[GW (G0W0 from PBE)] rock-salt PbS, 2 GPa: theoretical min. direct gap = 0.484 eV; vs experiment: PbS (rocksalt, Fm-3m) at ambient pressure: smallest direct gap = 0.41 eV (300 K, direct)
[HSE06@PBE] cubic perovskite CsCaBr3: theoretical min. direct gap = 5.909 eV
[DFT-PBE] tetragonal PbTiO3 (space group P4mm, tetragonal), (110) in-plane biaxial strain of -1% (remark: doubtful: it relaxed to a cell whose proportions differ from the given one's by over 8%): theoretical min. direct gap = 2.771 eV
[HSE06@PBE] 6H-SiC (space group P63mc, hexagonal), +3.6% shear deformation between [11-20] and [0001]: theoretical min. direct gap = 4.125 eV; vs experiment: unstrained SiC (3C, F-43m): smallest direct gap = 6.0 eV (298 K)
[DFT-PBEsol] tetragonal SrMg2N2 (space group P4mm, tetragonal), uniaxially strained by -0.5% along [100]: theoretical min. direct gap = 1.379 eV
[DFT-PBE] zinc-blende GaAs (space group F-43m, cubic), 2 GPa: theoretical min. direct gap = 0.371 eV; vs experiment: GaAs (zincblende, F-43m) at ambient pressure: band gap = 1.42 eV (300 K, modulated photoreflectance)
[DFT-PBEsol] stannite Cu2CdSiTe4 (space group I-42m): theoretical min. direct gap = 0.385 eV
[DFT-r2SCAN] rhombohedral BAlN2 (space group R-3m, rhombohedral): theoretical min. direct gap = 3.934 eV
[DFT-HSE06] tetragonal ordered Hf0.5Ti0.5O2 (space group P4/nbm, tetragonal): theoretical min. direct gap = 4.671 eV
[DFT (LDA)] tetragonal KBrF4 (space group I4/mcm, tetragonal): theoretical min. direct gap = 3.146 eV
[DFT-r2SCAN] orthorhombic ScBN2 (space group Pmm2, orthorhombic): theoretical min. direct gap = 1.132 eV
[B3LYP] tetragonal MgZn2O3 (space group I-4m2, tetragonal), +4.5% strain along [001], no Poisson relaxation: theoretical min. direct gap = 3.411 eV; vs experiment: MgZn2O3 (alloy, P63mc): band gap = 3.99 eV (film, optical transmission)
[HSE06@PBE] CdI2-type HfS2, (0001) in-plane biaxial strain of +1.6%: theoretical min. direct gap = 2.828 eV
[HSE06@PBE] In2SeS (space group R3m), sheet, 1 layer: theoretical min. direct gap = 2.530 eV
[PBE0@PBE] perovskite KTaO3, (001) in-plane biaxial strain of +2.4%: theoretical min. direct gap = 5.068 eV; vs experiment: unstrained KTaO3 (Pm-3m): smallest direct gap = 4.35 eV (single crystal, spectroscopic ellipsometry)
[DFT-HSE06] monoclinic TaVO5 (space group P21/m, monoclinic), (010) surface plane, film thickness 7.4 Å: theoretical min. direct gap = 3.197 eV
[GW (G0W0 from LDA)] fluorite-type SrCl2 (space group Fm-3m), at 1 GPa: theoretical min. direct gap = 8.134 eV; vs experiment: SrCl2 (Fm-3m) at ambient pressure: band gap = 7.5 eV
[DFT (LDA)] trigonal ScInAlN3 (space group P3m1, trigonal): theoretical min. direct gap = 2.159 eV
[PBE+D3(BJ)] InTe (space group P-6m2): theoretical min. direct gap = 0.213 eV; vs experiment: InTe (I4/mcm): band gap = 0.22 eV (polycrystal, optical absorption)
[HSE06@PBE] NaZnAs (space group P4/nmm), -2.25% biaxial strain in the (001) plane, other dimensions held: theoretical min. direct gap = 1.325 eV
[GW (G0W0 from PBE)] rutile GeO2 (space group P42/mnm), at 12 GPa: theoretical min. direct gap = 4.425 eV; vs experiment: GeO2 (rutile, P42/mnm) at ambient pressure: band gap = 4.68 eV
[rev-vdW-DF2] rutile SnO2 (space group P42/mnm, tetragonal), 8 GPa: theoretical min. direct gap = 0.832 eV; vs experiment: SnO2 (P42/mnm): band gap = 3.6 eV (n-type)
[DFT-HSE06] half-Heusler ScNiBi, (001) in-plane biaxial strain of -2.4%: theoretical min. direct gap = 1.408 eV
[DFT (LDA)] layered LiRhO2 (space group R-3m), -3% biaxial strain in the (0001) plane: theoretical min. direct gap = 1.363 eV
[DFT-PBEsol] Hf2GeSiO8 (space group I-4): theoretical min. direct gap = 4.653 eV
[HSE06@PBE] tetragonal Cd3STe2 (space group I-4m2, tetragonal): theoretical min. direct gap = 1.305 eV
[GLLB-SC] rock-salt BaS, (111) in-plane biaxial strain of -0.75%: theoretical min. direct gap = 4.412 eV; vs experiment: unstrained BaS (NaCl structure, Fm-3m): smallest direct gap = 3.94 eV (2 K, at X)
[GW (G0W0 from LDA)] diamond (C), 8 GPa: theoretical min. direct gap = 7.425 eV; vs experiment: C (diamond, Fd-3m) at ambient pressure: smallest direct gap = 7.4 eV (single crystal, 300 K, type IIa, optical)
[HSE06@PBE] zinc-blende InP (space group F-43m), +2% biaxial strain in the (111) plane, other dimensions held: theoretical min. direct gap = 0.993 eV; vs experiment: unstrained InP (zincblende, F-43m): band gap = 1.34 eV (300 K, direct)
[AM05] cubic LiZnP (space group F-43m, cubic), uniaxially strained by -1.5% along [001]: theoretical min. direct gap = 1.673 eV
[HSEsol] ZrCoP (space group F-43m): theoretical min. direct gap = 2.895 eV
[PBE+D3(BJ)] trigonal MoSSe (space group P3m1, trigonal): theoretical min. direct gap = 0.826 eV